La₂CoNiC (lanthanum cobalt nickel carbide) (space group P4/mmm) by DFT (PBEsol) → lowest zone-centre optic mode frequency (negative when imaginary) -36.55 cm⁻¹
FrInP$_{2}$S$_{7}$ (space group C2, #5) by r2SCAN+rVV10 → ΔE$_{hull}$ 0.0 meV per atom, crystallographic density D$_{x}$ 3.55 g/cm3, formation energy with SOC -0.665 eV/atom
La3Ir4Sn4 (space group I-43m) by DFT (r2SCAN) → C$_{11}$ 149 GPa, C$_{12}$ 110 GPa, C$_{44}$ 50.2 GPa
SrPd3Ag2 (space group P6/mmm) by DFT (r2SCAN) (remark: metallic, and in good metals electrons carry most of the heat) → electronic contribution to the thermal conductivity at 300 K (Wiedemann–Franz law) 65 W/m·K, bulk-to-shear modulus ratio 2.30, longitudinal elastic wave velocity (v$_{l}$) 4.24 km s⁻¹, transverse acoustic velocity 2.22 km s⁻¹, mean sound speed 2.49 km s⁻¹, Debye characteristic temperature 275 K, lower limit of lattice thermal conductivity 0.66 W/m·K
Y$_{2}$Pa$_{2}$Se$_{7}$ (space group Imm2, #44) by DFT (r2SCAN) → CBM effective mass 2.30 m_e
orthorhombic LaFeO$_{3}$(100)/cubic BeTe(110) interface by r2SCAN+rVV10 → work per unit area to separate the interface into two free surfaces 1.71 J/m2, shortest interfacial contact distance 1.55 angstrom, interfacial dipole shift -1.70 eV
TaNb$_{3}$N (space group P2/m, #10) by DFT (r2SCAN) → C$_{11}$ 388 GPa, C$_{12}$ 132 GPa, C$_{13}$ 166 GPa, C$_{22}$ 330 GPa, C$_{23}$ 158 GPa, C$_{33}$ 374 GPa
tetragonal Ta$_{2}$Se(001)/cubic CdTe(100) interface by r2SCAN+rVV10 → shortest interfacial contact distance 2.94 angstrom, interfacial dipole shift -0.478 eV
C$_{2}$H$_{3}$MnN$_{9}$O (space group P2$_{1}$/c, #14) by r2SCAN+rVV10 (remark: without LO-TO splitting) → highest optical phonon frequency at Γ 3350 cm⁻¹
La23RuO26(O2)11 (space group Pm) by DFT (r2SCAN) (remark: the magnetic order is undecided) → magnetic moment 0.0 μB per atom
CaAl$_{2}$Ge$_{2}$O$_{8}$ (space group P$\bar{3}$, #147) by DFT (r2SCAN) → formation energy per atom -2.7 eV/atom
FeCo$_{3}$Si$_{4}$ (space group R3, #146) by DFT (r2SCAN) → Drude plasma energy ħΩ_p 0.64 eV, Fermi velocity v$_{F}$ (rms) 0.83 ×10⁵ m/s, resistivity–mean free path product (ρλ) 133 ×10⁻¹⁶ Ω m², minimum plasma frequency 0.31 eV, maximum plasma energy ħω_p 0.75 eV, ρ$_{0λ}$ along the best axis 105 ×10⁻¹⁶ Ω m²
Rb$_{2}$PdF$_{6}$ (space group Fm$\bar{3}$m, #225), Cl$_{F}$, in the growth that favours it most by r2SCAN with HSE06 band edges → defect formation energy at mid-gap 0.71 eV
SrCa$_{2}$O$_{3}$ (space group P$\bar{3}$m1, #164) by DFT (r2SCAN) → phononic thermal conductivity κ$_{ph}$ parallel to the crystallographic a axis at 300 K from the BTE at the r2SCAN level 9.52 W/m·K, phonon thermal conductivity along b at 300 K from r²SCAN Boltzmann transport calculations 9.52 W/m·K, phonon thermal conductivity along the c axis at 300 K from r2SCAN Boltzmann transport calculations 8.28 W/m·K, thermal-conductivity-weighted median phonon mean free path at 300 K from r2SCAN BTE calculations 31.9 nm, isotropic average of the lattice thermal conductivity tensor at 300 K without isotopic disorder (phonon Boltzmann equation, r2SCAN meta-GGA) 9.19 W/m·K, Γ$_{4ph}$/Γ$_{total}$ of heat-carrying phonons at 300 K (r2SCAN, BTE) 6.5 %
L12 TiZn3 (space group Pm-3m) by DFT (r2SCAN) → average volume per atom 15 Å³ per atom [expt.: volume 15.20 Å³/atom (diffraction)]
BaHgSe$_{2}$ (space group Pmc2$_{1}$, #26), V$_{Ba}$, site 2a at 0 0.39 0.32 by r2SCAN+rVV10 with HSE06 band edges → (+2/-2) transition level above the valence band 0.47 eV, (+2/-2) transition level below the conduction band 1.10 eV